Simulation summary

Calculations on orthorhombic AsSbSr₄ (Cmcm, #63) with DFT-r2SCAN (remark: without LO-TO splitting) yield a highest zone-center phonon frequency of 164 cm⁻¹.
Calculations on CO2 (Pa-3) with rev-vdW-DF2 (remark: without LO-TO splitting) yield a highest zone-center phonon frequency of 2298 cm⁻¹. As measured, CO2 (alpha-CO2 (cubic), Pa-3) has a highest zone-centre phonon of 2344 cm⁻¹ (film, 65 K, infrared transmission spectroscopy).
With r²SCAN+D3(BJ), we obtain for trigonal BFTe (P3m1, #156) (remark: without LO-TO splitting) a highest zone-center phonon frequency of 1161 cm⁻¹.
With DFT-PBEsol, we obtain for tetragonal Mn₂MoPt (P4/mmm, #123) (remark: without LO-TO splitting) a highest zone-center phonon frequency of 252 cm⁻¹.
With MEAM (force field), we obtain for rock-salt CTi (+2% uniaxial deformation along [111], cell otherwise fixed) (remark: without LO-TO splitting) a highest zone-center phonon frequency of 700 cm⁻¹.
Calculations on triclinic B₂FeGeO₆ (P-1, #2) with r²SCAN+U (remark: without LO-TO splitting) yield a highest zone-center phonon frequency of 1252 cm⁻¹.
With DFT-PBEsol, we obtain for rhombohedral Lu₂PtRu₃ (R-3m, #166) (remark: without LO-TO splitting) a highest zone-center phonon frequency of 277 cm⁻¹.
Calculations on monoclinic BrCIN₂Sr₂ (Cm, #8) with DFT-PBEsol (remark: without LO-TO splitting) yield a highest zone-center phonon frequency of 2009 cm⁻¹.